Calculated properties

Within PBE, YCo2B2 in I4/mmm is found to have a modulus of rigidity of 107.7 GPa and a Young's modulus of 259 GPa.

PbBi2Ta2O9 in Fmm2 was studied in r2SCAN, where its ε(0) equals 72.9. Measurements on PbBi2Ta2O9 (orthorhombic, Cmc21) find a static permittivity of 180 (ceramic, 298 K, approximate).

CdAs2 in I4122 was studied in PET-OMat-S (machine-learned potential), where its V/N equals 26.6 Å³/atom.

K3VO4 (tripotassium vanadate) in P213 was studied in r2SCAN (remark: without LO-TO splitting), where its highest optical phonon frequency at Γ equals 876 cm⁻¹.

Within r2SCAN, CdSrPF in P4/nmm is found to have an electronic contribution to the dielectric constant from r2SCAN of 6.51.

Within PBE, a (11-20) slab of w-boron nitride in P63mc (5.1 Å film) is found to have a surface EA of 2.63 eV. In the lab, BN (cubic, F-43m) shows a surface electron affinity of -0.3 eV.

AgBiTi2O6 in Cm was studied in HSE06, where its theoretical bandgap equals 3.36 eV.

the Yb-Cu compound YbCu2 in Imma was studied in r2SCAN, where its V/N equals 17.4 Å³/atom. Experimentally, it has a volume of 18.22 Å³/atom (diffraction).

NaPF6 (sodium hexafluorophosphate) in Fm-3m (+4.5% biaxial strain in the (001) plane) was studied in CHGNet 0.3.0 (machine-learned potential), where its strain energy equals 8.424 meV per atom and its average of the two in-plane principal stresses (tension taken as positive) equals 1.754 GPa.

the Li-Ca-Au-Sn compound LiCaAuSn in F-43m was studied in PBEsol, where its ω_ln equals 9.7 meV and its λ⟨ω²⟩ equals 28 meV².

Within PBEsol, the Ni-Ag-Cu compound NiAgCu2 in I4/mmm is found to have a lowest zone-center optical phonon frequency (negative if imaginary) of 148.6 cm⁻¹, a phonon resistivity ρ_ph perpendicular to c at T = 300 K of 2.862 μΩ cm, a phonon-limited resistivity along the c axis at 300 K of 2.161 μΩ cm, a total EPC strength λ of 0.082 and an electron mean free path at 300 K of 37.49 nm.

Within PBE, the neutral point defect Ga_Al (site 2 of 2) in ordered Ga0.5Al0.5As in P1 (36-atom cell) is found to have a theoretical largest eigenvalue gap in the neighborhood of the Fermi level of 0.840 eV and a theoretical electronic gap between occupied and empty levels of 0.840 eV.

the potassium titanium sulfide K4TiS4 in P-43m was studied in PBE, where its magnetic moment per atom equals 0.00 Bohr magnetons per atom.

NaAgTa2O6 in R3 was studied in an optimally tuned hybrid (PBE-based), where its tuned SR EXX fraction equals 42.6 % and its spread of the WF selected for tuning equals 0.72 Å².

the cesium niobium molybdenum oxide CsNbMoO6 in Imma was studied in HSE06, where its theoretical minimum direct energy gap equals 3.64 eV, its volumetric mass density equals 5.01 g/cc and its energy above the lowest-energy combination of other phases equals 42 meV per atom.

the yttrium iron arsenide Y8Fe2As9 in C2/m was studied in r2SCAN, where its formation energy equals -1.51 eV per atom.